r2SCAN gives cubic double perovskite Sr₂AlNbO₆ (-1% biaxial strain in the (001) plane) a calculated lowest direct band-gap energy E_dir of 3.427 eV.

r²SCAN+rVV10 gives C₂₆H₂₆F₂O₂Ti (space group C2) an electron effective mass m* of 48.00 mₑ.

r2SCAN predicts that Ti₃TaC (space group C2/m) has an absorptive part ε2 of the interband dielectric function averaged from 800 to 2500 nm of 39.

r2SCAN gives V_{O}[0] in Cu₆InO₈ (space group Fm3̄m) (O-rich) a formation energy before relaxation of 3.01 eV and a Δμ_tot of -1.3 μ_B.

LDA gives C₁₈H₁₆Cl₂N₄O₂Se₂ (space group P1̄) a hole eff. mass (directional harmonic avg.) of 4.629 mₑ.

r2SCAN gives Ta₄Mn₅Al (space group P4/mmm) a bulk modulus B0 of 189 GPa.

r²SCAN+rVV10 predicts that Li2CdSnSe4 (space group Pna21) has a calculated bandgap of 1.99 eV. Experimentally, it has a band gap of 2.2 eV (powder, diffuse reflectance).

r²SCAN and r²SCAN+rVV10 gives CdZnSe2 (space group P3m1) a largest component of the Pockels tensor of 3.90 pm/V, a maximum electro-optic figure of merit n³r of 65.5 pm/V and a maximum n³r/ε with ε along the applied field of 6.75 pm/V.

r2SCAN gives KCrS₂ (space group R3̄m) a band gap pressure coefficient of 19.5 meV/GPa, a calculated derivative of the band gap with respect to ln V of -1.19 eV, a calculated aV (lowest direct gap) of -0.89 eV, a d ln M/d ln V of 0.35 and a bulk modulus B of 61.1 GPa.

HSE06 gives TlCu3S2 (space group C2/m) a calculated bandgap of 1.21 eV.

r2SCAN gives TiSiC₂ (space group R3m) a unit cell dimension a of 3.185 Å, a length of lattice vector c of 31.99 Å, a mass density of 3.545 g/cm3, an average nearest-neighbor distance of 1.936 Å and a minimum interatomic distance of 1.882 Å.

r2SCAN gives rhombohedral KNbO3 (space group R3m) a static relative permittivity of 33.4. Experiment gives KNbO3 (Amm2) a static permittivity of 1000 (single crystal, component paired with r42).

r²SCAN+rVV10 predicts that C₁₀H₁₅N₅O₆PbS₂ (space group P1̄) has an EFG Vzz (Pb) of -31.0 ×10²¹ V/m² and an EFG asymmetry parameter η at the Pb site of 0.19.

r²SCAN+U gives Pm₇Mn₉O₂₈ (space group Cm) an enthalpy of formation of -2.69 eV per atom.

r2SCAN gives CaHf₄N₅ (space group R3̄m) an average QTAIM atomic volume of Ca of 11.4 Å³, an average QTAIM atomic volume of Hf of 11.0 Å³ and an average QTAIM atomic volume of N of 13.1 Å³.

r2SCAN predicts that Pd12Cu3Al (space group P4/mmm) has an optical absorption per unit volume of a small spherical particle in water between 400 and 700 nm of 17 μm²/μm³ and an optical absorption per unit volume of a small spherical particle in water between 700 and 1350 nm of 3.7 μm²/μm³.

r2SCAN gives Sc₄ZrIn (space group Pmmm) a partial DOS of Sc 3d states at EF per eV and Sc atom of 0.97, a partial DOS of Zr 4d states at EF per eV and Zr atom of 0.93, a partial DOS of In 5s states at EF per eV and In atom of 0.023 and a partial DOS of In 5p states at EF per eV and In atom of 0.28.

r2SCAN gives La3Mg3Pt2Au (space group P-62m) a mean atomic volume of 24.0 Å3/atom.

PBEsol predicts that Br_{P} in zinc-blende AlP (6.25% Br) (remark: doubtful) has a total spin moment per cell of 0.190 μ_B and a maximum atom-resolved spin moment of 0.005 μ_B.

r²SCAN+rVV10 predicts that hexagonal BN (0001) on ML GaSe (remark: this method missed its lab check) has an electronic contribution to the film's out-of-plane dielectric constant of 2.73.

r2SCAN predicts that LaScNi₂As₂ (space group P3̄m1) has an EFG Vzz (La) of -3.06 ×10²¹ V/m², an EFG asymmetry parameter η at the La site of 0.00, an absolute value of the nuclear quadrupole coupling constant of lanthanum of 15.2 MHz, a La NQR frequency ν_NQR (highest line) of 3.26 MHz, an EFG Vzz (Sc) of 0.17 ×10²¹ V/m² and an EFG asymmetry parameter η at the Sc site of 0.00.

r²SCAN+U gives SrCaNiWO₆ (space group Pc) a Néel temperature of 24 K, a T_ord (mean field) of 38 K, a paramagnetic Curie–Weiss temperature of -40 K, an energy width of the spin-wave spectrum of 10 meV and a maximum magnon velocity of 6.9 km s⁻¹.

PBEsol predicts that cubic CsPbCl3 (space group Pm-3m) (+1% biaxial strain in the (001) plane, other dimensions held) has a calculated bandgap of 1.89 eV.

r²SCAN+rVV10 gives Cs₂Tl₃InBr₆ (space group C2/m) an E(VB) − E(VB−1) of 0.71 eV.